Computed values

| Formula | Symmetry | expt. | Theory | Mean atomic volume [Å³/atom] |
|---|---|---|---|---|
| Mg2ZrZn6 | #191 | - | LDA | 15.7 |
| TlCaMnBr6 | P-3 | - | r2SCAN+U+rVV10 | 31.6 |
| TiTa2O7 | #46 | - | r²SCAN | 11.6 |
| YGa6 | #125 | volume 19.07 Å³/atom (diffraction) | r²SCAN | 18.9 |